DFT results

Task: estimate the r2SCAN meta-GGA result for B20 NiSi [P2_13].
Answer: lowest optical-branch frequency at the BZ center (negative for an imaginary mode) 121.4 cm-1, linear CTE α_avg (300 K) 12.39 ppm/K, Gruneisen gamma at 300 K 2.254, Cp at 300 K 45.88 J/(mol K) and entropy (298.15 K) 51.18 J/(mol K)
In experiments on NiSi (Pnma), the linear thermal expansion coefficient is 12 10⁻⁶/K (approximate average for polycrystalline thin film), the heat capacity is 10.9 cal/(mol K) (293 K) and the standard entropy is 47.58 J/(mol K) (298.15 K, adiabatic calorimetry).

Q: What does PET-OMAD-S (machine-learned potential) give for monoclinic OsSSb [P2_1/c]?
A: The lowest optical-branch frequency at the BZ center (negative for an imaginary mode) is 101.3 cm-1, the linear CTE α_avg (300 K) is 5.640 ppm/K, the Gruneisen gamma at 300 K is 1.251, the Cp at 300 K is 67.62 J/(mol K) and the entropy (298.15 K) is 81.75 J/(mol K).

Q: What does PET-OMAD-S (machine-learned potential) give for cubic GaLi2Pd [F-43m]?
A: The lowest optical-branch frequency at the BZ center (negative for an imaginary mode) is 158.1 cm-1, the linear CTE α_avg (300 K) is 19.18 ppm/K, the Gruneisen gamma at 300 K is 1.561, the Cp at 300 K is 90.16 J/(mol K) and the entropy (298.15 K) is 112.64 J/(mol K).

Task: estimate the PET-OMAD-S (machine-learned potential) result for tetragonal CsLiSe [P4/nmm].
Answer: lowest optical-branch frequency at the BZ center (negative for an imaginary mode) 59.99 cm-1, linear CTE α_avg (300 K) 28.31 ppm/K, linear thermal expansion coefficient perpendicular to the c axis at 300 K 32.26 ppm/K, αc at 300 K 20.40 ppm/K, Gruneisen gamma at 300 K 1.228 and Cp at 300 K 72.69 J/(mol K)

Task: estimate the PET-OMAD-S (machine-learned potential) result for BaTa2O6 [P-31m].
Answer: lowest optical-branch frequency at the BZ center (negative for an imaginary mode) 47.05 cm-1, linear CTE α_avg (300 K) 6.562 ppm/K, Gruneisen gamma at 300 K 0.800, Cp at 300 K 174.60 J/(mol K) and entropy (298.15 K) 217.62 J/(mol K)

Q: What does r2SCAN meta-GGA give for cubic Sb3Sc4Se [Pm-3m]?
A: The lowest optical-branch frequency at the BZ center (negative for an imaginary mode) is 72.99 cm-1, the linear CTE α_avg (300 K) is 13.22 ppm/K, the Gruneisen gamma at 300 K is 1.786, the Cp at 300 K is 195.92 J/(mol K) and the entropy (298.15 K) is 284.56 J/(mol K).

Q: What does DFT (PBEsol) give for tetragonal Nb3Ti [P4/mmm]?
A: The lowest optical-branch frequency at the BZ center (negative for an imaginary mode) is 105.8 cm-1, the linear CTE α_avg (300 K) is 8.217 ppm/K, the Gruneisen gamma at 300 K is 1.679, the Cp at 300 K is 101.00 J/(mol K) and the entropy (298.15 K) is 145.40 J/(mol K).

Task: estimate the DFT (PBEsol) result for TaAl [Cmmm].
Answer: lowest optical-branch frequency at the BZ center (negative for an imaginary mode) 173.7 cm-1, linear CTE α_avg (300 K) 7.313 ppm/K, Gruneisen gamma at 300 K 1.564, Cp at 300 K 46.44 J/(mol K) and entropy (298.15 K) 58.42 J/(mol K)
When TaAl (phase not stated) is measured, the linear thermal expansion coefficient is 11.43 10⁻⁶/K.

Task: estimate the DFT (PBEsol) result for hexagonal BaPd5 [P6/mmm].
Answer: lowest optical-branch frequency at the BZ center (negative for an imaginary mode) 58.92 cm-1, linear CTE α_avg (300 K) 11.09 ppm/K, Gruneisen gamma at 300 K 1.829, Cp at 300 K 150.96 J/(mol K) and entropy (298.15 K) 247.44 J/(mol K)

Task: estimate the DFT (PBEsol) result for orthorhombic O2Si [C222_1] (at 2 GPa).
Answer: lowest optical-branch frequency at the BZ center (negative for an imaginary mode) 56.11 cm-1, linear CTE α_avg (300 K) 17.29 ppm/K, Gruneisen gamma at 300 K 0.738, Cp at 300 K 45.42 J/(mol K) and entropy (298.15 K) 46.86 J/(mol K)
Experimentally, O2Si (amorphous, fused quartz fiber) at ambient pressure has a linear thermal expansion coefficient of 0.5 10⁻⁶/K. Experimentally, O2Si (cristobalite) at ambient pressure has a heat capacity of 10.56 cal/(mol K) (300 K). Experimentally, O2Si (quartz, P3121) at ambient pressure has a Grüneisen parameter of 0.667 (thermal Grüneisen parameter) and a standard entropy of 41.4 J/(mol K) (298 K, calorimetry).

Task: estimate the r2SCAN meta-GGA result for orthorhombic Al5Ta3 [Cmmm].
Answer: lowest optical-branch frequency at the BZ center (negative for an imaginary mode) 86.59 cm-1, linear CTE α_avg (300 K) 8.023 ppm/K, Gruneisen gamma at 300 K 1.573, Cp at 300 K 183.84 J/(mol K) and entropy (298.15 K) 218.64 J/(mol K)

Q: What does PET-OMAD-S (machine-learned potential) give for FeAsS [P21/c]?
A: The lowest optical-branch frequency at the BZ center (negative for an imaginary mode) is 140.3 cm-1, the linear CTE α_avg (300 K) is 7.412 ppm/K, the Gruneisen gamma at 300 K is 1.298, the Cp at 300 K is 64.44 J/(mol K) and the entropy (298.15 K) is 63.24 J/(mol K).
In experiments on FeAsS (P21/c), the linear thermal expansion coefficient is 10.3 10⁻⁶/K (300 to 673 K, in situ synchrotron X-ray diffraction), the heat capacity is 68.43 J/(mol K) (298.15 K, calorimetry from 5 K to above 600 K) and the standard entropy is 68.5 J/(mol K) (arsenopyrite, 298 K).

Q: What does PET-OMAD-S (machine-learned potential) give for antifluorite Mg2Ge [Fm-3m]?
A: The lowest optical-branch frequency at the BZ center (negative for an imaginary mode) is 209.8 cm-1, the linear CTE α_avg (300 K) is 20.59 ppm/K, the Gruneisen gamma at 300 K is 1.677, the Cp at 300 K is 71.82 J/(mol K) and the entropy (298.15 K) is 91.77 J/(mol K).
Measurements on it find a linear thermal expansion coefficient of 15 10⁻⁶/K (300 K), a Grüneisen parameter of 1.46 (polycrystal, 295 K, macroscopic value from thermal expansion and calorimetry), a heat capacity of 16.62 cal/(mol K) (298 K) and a standard entropy of 20.67 cal/(mol K) (298 K).

Task: estimate the PET-OMAD-S (machine-learned potential) result for wolframite InO4Ta [P2/c].
Answer: lowest optical-branch frequency at the BZ center (negative for an imaginary mode) 105.2 cm-1, linear CTE α_avg (300 K) 3.647 ppm/K, Gruneisen gamma at 300 K 0.731, Cp at 300 K 115.02 J/(mol K) and entropy (298.15 K) 118.68 J/(mol K)

Q: What does DFT (PBEsol) give for tetragonal Be2GeP4Sn [I-4]?
A: The lowest optical-branch frequency at the BZ center (negative for an imaginary mode) is 111.8 cm-1, the linear CTE α_avg (300 K) is 4.490 ppm/K, the Gruneisen gamma at 300 K is 0.618, the Cp at 300 K is 160.96 J/(mol K) and the entropy (298.15 K) is 171.04 J/(mol K).

Task: estimate the r2SCAN meta-GGA result for SrCa2S3 [P-3m1].
Answer: lowest optical-branch frequency at the BZ center (negative for an imaginary mode) 105.8 cm-1, linear CTE α_avg (300 K) 12.87 ppm/K, linear thermal expansion coefficient perpendicular to the c axis at 300 K 12.90 ppm/K, αc at 300 K 12.79 ppm/K, Gruneisen gamma at 300 K 1.434 and Cp at 300 K 141.54 J/(mol K)

Task: estimate the r2SCAN meta-GGA result for rhombohedral BiInTe2 [R-3m].
Answer: lowest optical-branch frequency at the BZ center (negative for an imaginary mode) 38.99 cm-1, linear CTE α_avg (300 K) 24.61 ppm/K, Gruneisen gamma at 300 K 1.959, Cp at 300 K 103.00 J/(mol K) and entropy (298.15 K) 213.64 J/(mol K)

Task: estimate the PET-OMAD-S (machine-learned potential) result for chalcopyrite As2BeSn.
Answer: lowest optical-branch frequency at the BZ center (negative for an imaginary mode) 74.94 cm-1, linear CTE α_avg (300 K) 5.414 ppm/K, Gruneisen gamma at 300 K 0.621, Cp at 300 K 87.52 J/(mol K) and entropy (298.15 K) 120.32 J/(mol K)

Q: What does r2SCAN meta-GGA give for monoclinic In2N6Sc3Y [P2/m]?
A: The lowest optical-branch frequency at the BZ center (negative for an imaginary mode) is 118.2 cm-1, the linear CTE α_avg (300 K) is 9.222 ppm/K, the Gruneisen gamma at 300 K is 1.991, the Cp at 300 K is 244.4 J/(mol K) and the entropy (298.15 K) is 241.3 J/(mol K).

Q: What does PET-OMAD-S (machine-learned potential) give for IrPt3 [Pmmm]?
A: The lowest optical-branch frequency at the BZ center (negative for an imaginary mode) is 90.54 cm-1, the linear CTE α_avg (300 K) is 6.709 ppm/K, the Gruneisen gamma at 300 K is 2.178, the Cp at 300 K is 97.68 J/(mol K) and the entropy (298.15 K) is 153.80 J/(mol K).

Task: estimate the PET-OMAD-S (machine-learned potential) result for tetragonal Al5Ti2Zr [I4/mmm].
Answer: lowest optical-branch frequency at the BZ center (negative for an imaginary mode) 159.4 cm-1, linear CTE α_avg (300 K) 10.92 ppm/K, Gruneisen gamma at 300 K 1.501, Cp at 300 K 180.88 J/(mol K) and entropy (298.15 K) 194.00 J/(mol K)

Task: estimate the DFT (PBEsol) result for orthorhombic O3SnSr [Cmcm].
Answer: lowest optical-branch frequency at the BZ center (negative for an imaginary mode) 88.57 cm-1, linear CTE α_avg (300 K) 8.851 ppm/K, Gruneisen gamma at 300 K 1.405, Cp at 300 K 102.70 J/(mol K) and entropy (298.15 K) 106.70 J/(mol K)

Q: What does DFT (PBEsol) give for monoclinic HfO2 [P21/c] (at 4 GPa)?
A: The lowest optical-branch frequency at the BZ center (negative for an imaginary mode) is 135.2 cm-1, the linear CTE α_avg (300 K) is 5.123 ppm/K, the Gruneisen gamma at 300 K is 0.954, the Cp at 300 K is 55.98 J/(mol K) and the entropy (298.15 K) is 53.67 J/(mol K).
Experimentally, HfO2 (P21/c) at ambient pressure has a heat capacity of 60.3 J/(mol K) (298.15 K, evaluated compilation). Experimentally, HfO2 (monoclinic, P21/c) at ambient pressure has a linear thermal expansion coefficient of 6.1 10⁻⁶/K and a standard entropy of 14.18 cal/(mol K) (298 K).

Q: What does DFT (PBEsol) give for monoclinic AlAsGa2P2 [Cm]?
A: The lowest optical-branch frequency at the BZ center (negative for an imaginary mode) is 87.72 cm-1, the relative permittivity εr (electronic contribution, averaged over directions) is 10.53, the linear CTE α_avg (300 K) is 4.176 ppm/K, the Gruneisen gamma at 300 K is 0.580, the Cp at 300 K is 131.82 J/(mol K) and the entropy (298.15 K) is 163.08 J/(mol K).